DFT results

[DFT-r2SCAN] Y2V2Ge2C [I4/mmm]: average volume per atom = 17.6 A^3/atom
[MACE-MPA-0 (machine-learned potential)] Cd5Cu [P4/mmm]: average volume per atom = 20.3 A^3/atom
[DFT-PBEsol] K2MgCoH6 [P-3m1], external pressure of 2.5 GPa: average volume per atom = 12.4 A^3/atom
[DFT-r2SCAN] PtSi2 [Fm-3m]: average volume per atom = 16.0 A^3/atom
[DFT (LDA)] La2AgCd3 [P-6m2], external pressure of 1.5 GPa: average volume per atom = 23.0 A^3/atom
[rVV10] Pt5Se6Te4 [P3m1], ε_[11-20] = +2.25%, uniaxial: average volume per atom = 23.6 A^3/atom
[r2SCAN+rVV10] ZrCoBi [F-43m]: average volume per atom = 19.5 A^3/atom
[BEEF-vdW] Ta3Pd2 [I4/mmm]: average volume per atom = 17.2 A^3/atom
[r2SCAN+rVV10] La4AsO2 [C2/m]: average volume per atom = 25.6 A^3/atom
[r2SCAN+rVV10] CsRbAgCl3 [P21/m]: average volume per atom = 35.5 A^3/atom
[BEEF-vdW] FeC2N2S2 [C2/m], ε_[100] = +0.75%, uniaxial (remark: not the ground state): average volume per atom = 18.1 A^3/atom; vs expt.: unstrained FeC2N2S2 (C2/m): volume = 16.92 Å³/atom (10 K, diffraction)
[DFT-PBEsol] FeNi9Cu2 [P4/mmm], ε_[001] = -1.2%, uniaxial: average volume per atom = 10.5 A^3/atom
[DFT-PBEsol] TiNiAgAl [F-43m], external pressure of 8 GPa: average volume per atom = 13.6 A^3/atom
[r2SCAN+D3(BJ)] Mo3Se3S2Te [Cm]: average volume per atom = 20.3 A^3/atom
[r2SCAN+rVV10] rock-salt YO: average volume per atom = 13.7 A^3/atom
[r2SCAN+rVV10] CaYAuTe3 [Cmcm]: average volume per atom = 28.8 A^3/atom